DFT-HSE06 run on trigonal Zn₂LaBaSi₂ (space group P3̄m1), (0001) biaxial strain, ε = -2% finished: V/N = 24.1 Å³ per atom
r2SCAN+rVV10 run on PmP2O6Br (space group P21) finished: V/N = 15.8 Å³ per atom
DFT-r2SCAN run on tetragonal CoFeCaGe₂ (space group I4̄m2) finished: V/N = 16.8 Å³ per atom
PET-OMat-S (machine-learned potential) run on monoclinic Mn₄CaBaAs₄ (space group Pm), (001) biaxial strain, ε = +2% finished: V/N = 20.8 Å³ per atom
MEAM (force field) run on rock-salt AlN, (001) biaxial strain, ε = -1.2% finished: V/N = 8.4 Å³ per atom [experimental value: unstrained AlN (P63mc): volume 10.43 Å³/atom (diffraction)]
DFT-r2SCAN run on tetragonal AuAg₂CuLi₈Sb₄ (space group I4̄2m) finished: V/N = 17.3 Å³ per atom
optPBE-vdW run on trigonal CoRh₅ (space group P3̄m1) finished: V/N = 13.7 Å³ per atom
r2SCAN+rVV10 run on monoclinic InTeBr (space group P2₁/c) finished: V/N = 34.7 Å³ per atom [experimental value: volume 34.31 Å³/atom (diffraction)]
PET-OMat-S (machine-learned potential) run on orthorhombic Mg₈SeTe₇ (space group Fmm2), (100) biaxial strain, ε = +1.5% finished: V/N = 34.0 Å³ per atom
DFT-r2SCAN run on Rh3BO6 (space group Pnma) finished: V/N = 9.8 Å³ per atom
DFT-PBEsol run on La2FeIrPd2Sb4 (space group P21/m), 2 + 2 superlattice finished: V/N = 21.2 Å³ per atom
DFT-PBEsol run on tetragonal Rh₄Cr₃ (space group I4/mmm), (001) biaxial strain, ε = +3% finished: V/N = 13.0 Å³ per atom
DFT-r2SCAN run on monoclinic RuSbO₄ (space group P2₁/c) finished: V/N = 11.3 Å³ per atom
DFT-r2SCAN run on rhombohedral Hg₄PbSe₂Te₃ (space group R3m) finished: V/N = 35.1 Å³ per atom
r2SCAN+SOC run on rhombohedral GaHf₂C (space group R3m) finished: V/N = 16.2 Å³ per atom
r2SCAN+rVV10 run on orthorhombic NbSbTe₄ (space group Cmc2₁) finished: V/N = 30.0 Å³ per atom